When AlNi₆Zr₂ (P-3m1) is calculated with r²SCAN, the formation energy is -0.4 eV per atom.

When NaCeCl4 (P-1) is calculated with r2SCAN+U shifted to the HSE06 gap, the refractive index at 589 nm (at 39° from b) is 1.67, the refractive index at 589 nm (at 52° from b) is 1.68 and the refractive index at 589 nm (at 39° from c) is 1.69.

We ran HSE06 on Sn₃Ta₂S₆Se₄ (P3m1) (at a pressure of 0.5 GPa) and found that its density of states within about 0.4 eV of the Fermi level is 0.210 states/eV per atom.

We ran r²SCAN on ordered Hf₀.₅Ti₀.₅Al (P4/mmm) and found that its sizes of spin moments (with spin-orbit coupling, Ti) is 0.68 μB.

When Ba2Cu2IrO6 (C2/m) is calculated with r2SCAN+U, the energy above hull is 72 meV/atom, the density is 7.31 g/cm³ and the formation energy with spin-orbit coupling is -1.675 eV/atom.

When Sc₂OBr₃ (C2/m) is calculated with r2SCAN+rVV10 shifted to the HSE06 gap, the theoretical onset above band gap is 0.27 eV, the onset of direct absorption at 10 per μm is 1.70 eV and the efficiency of an ideal solar cell 0.5 μm thick by direct absorption is 23.8 %.

We ran r²SCAN on RhBaF₅ (P2₁2₁2₁) and found that its shear modulus is 23.8 GPa, its Young's modulus is 62.6 GPa, its Poisson ratio is 0.31, its density is 5.61 g/cm³, its hydrostatic bulk modulus is 54.5 GPa and its universal anisotropy index is 0.44.

We ran GW (G₀W₀@r2SCAN) on α-silicon nitride (P31c) and found that its theoretical least direct gap is 7.08 eV, its quasiparticle weight at valence top is 0.81 and its quasiparticle weight at conduction bottom is 0.85. When it is measured, the optical gap is 5.6 eV (powder, diffuse reflectance edge).